Simulation summary

* Sc2Ni2Ag (P4/mbm): r²SCAN plasma frequency ωp 4.10 eV, RMS Fermi velocity 3.75 ×10⁵ m/s, figure of merit ρ0λ 12.1 ×10⁻¹⁶ Ω m², ωp,min 3.99 eV, ωp,max 4.31 eV, ρ0λ along the best axis 11.6 ×10⁻¹⁶ Ω m²
* ordered Mg0.5Zn0.5RuGa (P-3m1): GGA-PBEsol basal-plane resistivity scaling figure of merit (ρ0λ) 10.45 10⁻¹⁶ Ω m², c-axis resistivity–mean free path product 30.91 10⁻¹⁶ Ω m², Poisson's ratio (Voigt–Reuss–Hill average) 0.366, polycrystalline longitudinal sound velocity 4.987 km/s, shear sound speed (polycrystalline) 2.291 km/s, Debye temperature from elastic constants 317.9 K
* Na3CuAs3 (C2/m): r²SCAN interband imaginary permittivity ε″ at 3 eV 9.3, interband imaginary permittivity ε″ at 5 eV 8.8
* ScCo3B2 (P6/mmm), under uniaxial strain of +1% in the [11-20] direction: WC mean density of states in a window of roughly ±0.2 eV centred on EF 0.513 states/eV per atom
* Hf2ZrTaFe8 (P3m1): r²SCAN 3d orbital population per Fe atom (occupied states) 6.7, centroid of the occupied Fe 3d PDOS (EF = 0) -2.60 eV
* ordered In0.5Ga0.5Se0.5Te0.5 (P3m1), (0001) plane strained biaxially by -1%: MACE-MPA-0+D3(BJ) (machine-learned potential) V/N 29.3 Å^3/atom
* Ni3Pt4Al2 (C2/m): r²SCAN (remark: metallic, and in good metals electrons carry most of the heat) Pugh's ratio B/G 2.87, speed of sound (longitudinal) 4.78 km/s, transverse wave speed cT 2.33 km/s, average sound velocity 2.62 km/s, Debye temperature (ΘD) 329 K, κL,min 0.94 W/m·K
* trirutile zinc tantalate, (001) facet, 4.6 Å slab: GGA-PBEsol theoretical bandgap 0.64 eV [measured: bulk ZnTa2O6 (Pbcn): band gap 4.36 eV]
* K4CuNi3F12 (Im-3m): r2SCAN+U magnetic moment on the copper atom -0.77 Bohr magnetons
* Ba2LuInSe5 (Cmc2_1): r2SCAN+rVV10 Ba RMS displacement per axis at 0 K 0.040 Å, Lu RMS displacement per axis at 0 K 0.036 Å, In RMS displacement per axis at 0 K 0.042 Å, Se RMS displacement per axis at 0 K 0.044 Å
* barium dititanate (BaTi2O5) (Pnma), F substituting for O (F_O), Wyckoff site 4c, atomic coordinates 0.1, 0.25, 0.92: r2SCAN with HSE06 band edges (remark: further charges may be stable) no. of unpaired e⁻ (charge +1) 0.00, no. of unpaired e⁻ (charge 0) 1
* Y2GaSbO7 (Imma): r²SCAN vibrational free energy at 50 K 67 meV per atom, vibrational free energy at 100 K 66 meV per atom, vibrational free energy at 200 K 57 meV per atom, vibrational free energy at 298 K 42 meV per atom, vibrational free energy at 600 K -43 meV per atom, vibrational free energy at 1000 K -210 meV per atom
* Tl2SnAs2S6 (P-3): r2SCAN+rVV10 electric field gradient Vzz at Tl -3.06 ×10²¹ V/m², ηQ(Tl) 0.00, electric field gradient Vzz at Sn -1.13 ×10²¹ V/m², ηQ(Sn) 0.00, electric field gradient Vzz at As -19.0 ×10²¹ V/m², ηQ(As) 0.00
* Mg2Co6C (Fm-3m): r²SCAN real part of the relative permittivity at 633 nm -2.7, imaginary part of the dielectric function at 633 nm 20
* Sc3Cu7Zn2 (R-3m): MACE-MPA-0 (machine-learned potential) second-order elastic constant C44 34.90 GPa, Poisson's ratio (Voigt–Reuss–Hill average) 0.331
* B2 CoGa (Pm-3m), -0.75% biaxial strain in the (111) plane: GGA-PBEsol V/N 11.3 Å^3/atom [measured: unstrained CoGa (Pm-3m): volume 11.98 Å³/atom (diffraction)]